First-principles data

- LiCaUF8 in #82: r²SCAN+U bulk modulus 48 GPa
- largely disordered Y3Sc/amorphous Al2O3 stack, with 7 O/nm² at the interface: r2SCAN (remark: a learned potential made the glass; this method failed its lab check) effective work function 3.113 eV
- ordered Mg0.5Zn0.5Se in #122: r2SCAN r2SCAN gap without the coupling 2.64 eV
- CaNb2F12 in #5: r²SCAN+rVV10 field gradient Vzz (Ca) -1.60 ×10²¹ V/m², field gradient's asymmetry (Ca) 0.12, quadrupole coupling size (Ca) 1.58 MHz, highest NQR line (Ca) 0.337 MHz, field gradient Vzz (Nb) 2.94 ×10²¹ V/m², field gradient's asymmetry (Nb) 0.25
- BaCu2SnS4 in #152, holes: r²SCAN+SOC (remark: The undoped crystal's own electrons and holes change the coefficient by 10 μV/K or more up to 10¹⁹ per cm³ at 900 K, and the second set's often at heavier doping and lower temperature too. Those values, of which some even have their sign reversed, hang on the gap, and on giving electrons and holes the same relaxation time. r2SCAN usually makes a gap too narrow. HSE06 gives these bands a gap of 1.60 eV) Seebeck coefficient at 900 K (doping 1e+19 per cm³) 473 μV/K, Seebeck coefficient at 900 K (doping 1e+20 per cm³) 308 μV/K, Seebeck coefficient at 900 K (doping 1e+21 per cm³) 138 μV/K
- K3PaTa2O9 in P-3m1: r2SCAN electrons per atom (filled shells, K 3p) 6.0, band centre from the valence band top (filled shells, K 3p) -11.43 eV, electrons per atom (filled shells, Pa 6d) 1.7, band centre from the valence band top (filled shells, Pa 6d) -2.92 eV, electrons per atom (filled shells, Pa 5f) 1.5, band centre from the valence band top (filled shells, Pa 5f) -1.77 eV
- Mg3N2 in #167: r2SCAN (remark: without LO-TO splitting) highest zone-center phonon 565 cm⁻¹
- YZn5 in P6/mmm: r²SCAN, harmonic top of the phonon spectrum by r2SCAN 270 cm⁻¹, lowest phonon among the waves that double the cell (negative if imaginary) by r2SCAN 46 cm⁻¹, ratio of the lowest phonon gap's upper edge to its lower (1 if there is no gap) by r2SCAN 1, root-mean-square displacement of Zn along one axis at 0 K by r2SCAN 0.0462 Å, mean frequency of Zn's vibrations by r2SCAN 144 cm⁻¹, mean force constant of Zn by r2SCAN 91 N/m
- C14 TiCr2 in P63/mmc: PET-MAD, Reuss's bound at 300 K, on a structure that the potential relaxed and DFT didn't bulk modulus 161 GPa; vs measured: bulk modulus = 159 GPa (C14)
- Ba3Ru2O9 in #167: r2SCAN contrast of the reflectance between polarisations at 633 nm 5 points, mean ε2 of the transitions between bands from 800 to 2500 nm 0.7, mean absorption of a small sphere in water from 700 to 1350 nm 1.06 μm² per μm³, mean absorption of a small sphere in water from 400 to 700 nm 7.7 μm² per μm³
- CdZn2O3 in P3m1, +0.75% biaxial strain in the (10-10) plane: MACE-MPA-0 (machine-learned potential) volume 14 Å³ per atom
- CrSnTaO6 in P-31c: r²SCAN+U bulk modulus 199 GPa
- C11H8BrNO3 in #2: r²SCAN+rVV10 elastic constant (C11) 15.4 GPa, elastic constant (C12) 11.0 GPa, elastic constant (C13) 12.1 GPa, elastic constant (C22) 41.6 GPa, elastic constant (C23) 10.4 GPa, elastic constant (C33) 17.9 GPa
- TlBi(SO4)2 in #148: r2SCAN energy above hull 20 meV/atom, cohesive energy 4.20 eV/atom, density 5.41 g/cm³, formation energy with spin-orbit coupling -1.388 eV/atom
- Cu10Fe2Sb4S13 in #121: r2SCAN nearest neighbours (Cu–S) 2.24 Å, nearest neighbours (Fe–S) 2.24 Å, nearest neighbours (Sb–S) 2.44 Å
- Li3V(HPO4)(PO4)(OH) in #12: HSE06 theoretical band gap 3.5 eV
- CsGdW2O8 in #164: r²SCAN shifted to the HSE06 gap refractive index at 589 nm (across c) 1.73, refractive index at 589 nm (along c) 1.76
- PtInF7 in #14: r²SCAN+SOC valence spin splitting 0.00 meV, valence spin splitting coefficient α 0.00 eV Å, conduction spin splitting 0.00 meV, conduction spin splitting coefficient α 0.00 eV Å
- TaC in Cmcm, on the lattice of TaB: PBEsol (remark: without LO-TO splitting) highest zone-center phonon 571 cm⁻¹
- Ca3Fe2O7 in #36: r²SCAN+U magnetic moment 0.7 μB per atom
- Cs2Ca(SeO3)2 in #166: r2SCAN mean Bader basin volume (Cs) 32.6 Å³, mean Bader basin volume (Ca) 12.1 Å³, mean Bader basin volume (Se) 15.6 Å³, mean Bader basin volume (O) 17.1 Å³
- rock-salt MgO(100) covered by α-V3S(100), coincidence cell 2: r²SCAN+rVV10 with HSE06 band edges (remark: this method failed a lab check: a barrier's change between two metals on one substrate) electron barrier 2.53 eV, hole barrier 4.16 eV
- corundum-type In2O3 in R-3c: r2SCAN rms displacement at 298 K (In, c) 0.069 Å, rms displacement at 298 K (In, perpendicular to c) 0.063 Å, rms displacement at 298 K (O, c) 0.081 Å, rms displacement at 298 K (O, perpendicular to c) 0.073 Å
- SnO2 in #182: r²SCAN+D3(BJ) volume 24 Å³ per atom; vs measured: SnO2 (P42/mnm): volume = 11.92 Å³/atom (diffraction)